According to DFT-r2SCAN, the Au 4f core level of PrAuSb2 (P4/nmm) (reference: gold, in space group 225) has a core-level binding energy referenced to the Fermi level of 84.45 eV, a ΔBE of 0.45 eV, an initial-state contribution to the core-level shift of 0.26 eV and a final-state contribution to the CLS of 0.19 eV.
As measured, Na3As (P63/mmc) has a volume of 25.17 Å³/atom (diffraction). According to r²SCANh, sodium arsenide (#225) has a mean atomic volume of 22.1 A^3/atom.